Computed values

## ZnAl2Se4 (space group Fd-3m)
r2SCAN results
volume: 21.2 Å³/atom
measured: ZnAl2Se4 (I-4): volume 23.58 Å³/atom (diffraction)

## Heusler ScPd₂In
optB88-vdW results
volume: 17.8 Å³/atom

## UMo5O16 (space group P2)
r2SCAN+U results
volume: 13.3 Å³/atom
measured: volume 13.36 Å³/atom (293 K, diffraction)

## CsNaMnAs2O6 (space group Pc)
r2SCAN+U results
volume: 20.1 Å³/atom

## Mg2TaNb3N6 (space group C2/m)
r2SCAN results
volume: 10.4 Å³/atom

## Pt₆SnPb (space group Fm3̄m), superlattice with a 1 + 1 repeat
LAK results
volume: 17.7 Å³/atom

## Tl2CeU2Se6 (space group C2/m)
r2SCAN+rVV10 results
volume: 32.6 Å³/atom

## ZrTaRu₂ (space group P4/mmm)
PBEsol results
volume: 16.2 Å³/atom

## rock-salt yttrium mononitride (space group Fm3̄m), ε_[001] = +2%, uniaxial
PET-OMAD-S (machine-learned potential) results
volume: 14.5 Å³/atom
measured: unstrained YN (Fm-3m): volume 14.50 Å³/atom (diffraction)

## Rb2K2Sr3CaP4 (space group Fmm2)
MACE-MPA-0+D3(BJ) (machine-learned potential) results
volume: 33.4 Å³/atom

## NaSrTiTaN₄ (space group P4/nmm)
r2SCAN results
volume: 14.8 Å³/atom

## Ag₂TeI₄ (space group I4/m)
PBEsol results
volume: 34.6 Å³/atom

## TiPt₃Zn₂ (space group P4/mmm)
r2SCAN results
volume: 14.6 Å³/atom

## EuCo₂As₂ (space group I4/mmm)
r2SCAN results
volume: 16.8 Å³/atom

## Ni₃Pd₃S₈ (space group R3̄m)
r2SCAN results
volume: 16.5 Å³/atom

## CaHgUBr₆ (space group P3̄1c)
r2SCAN+rVV10 results
volume: 41.0 Å³/atom

## Cu₃VO₆ (space group P1̄)
r2SCAN results
volume: 11.1 Å³/atom

## Ca₂La₂Cu₃O₈ (space group I4/mmm)
r2SCAN+U results
volume: 12.5 Å³/atom

## Ta2MnNi9 (space group P4/mmm)
r2SCAN results
volume: 11.8 Å³/atom

## Yb₅Si₄ (space group Pnma)
r2SCAN results
volume: 23.2 Å³/atom
measured: volume 22.97 Å³/atom (293 K, diffraction)

## BaIn₂As₂ (space group P6₃/mmc)
r2SCAN+rVV10 results
volume: 29.8 Å³/atom

## Zn₂Ru₂O₅ (space group Cmc2₁)
r2SCAN results
volume: 10.8 Å³/atom

## 1T-tantalum(IV) sulfide
HSE06+D3(BJ) results
volume: 18.0 Å³/atom
measured: TaS2 (Fmm2): volume 35.06 Å³/atom (diffraction)

## Ag2Au (space group I4/mmm)
r2SCAN results
volume: 17.3 Å³/atom

## Cu₂HgSnSe₃Te (space group Cm), biaxially strained by -0.5% in the (010) plane
r2SCAN+D3(BJ)-ATM results
volume: 25.5 Å³/atom

## Li₃Sc₂US₆ (space group C2/m)
r2SCAN results
volume: 19.2 Å³/atom

## Ca₃OsO₆ (space group P2₁/c)
r2SCAN results
volume: 12.8 Å³/atom

## V2Re (space group I4/mmm)
r2SCAN results
volume: 13.6 Å³/atom

## Ca2Al3Ge (space group Pmm2)
r2SCAN results
volume: 24.1 Å³/atom

## CdSe (cadmium selenide) (space group P4₂/mnm)
vdW-DF-cx results
volume: 30.3 Å³/atom
measured: CdSe (P63mc): volume 28.05 Å³/atom (diffraction)

## SnPtS4 (space group P2/c)
PBEsol results
volume: 21.8 Å³/atom

## AgCu(SO₄)₂ (space group R3̄)
r2SCAN results
volume: 11.4 Å³/atom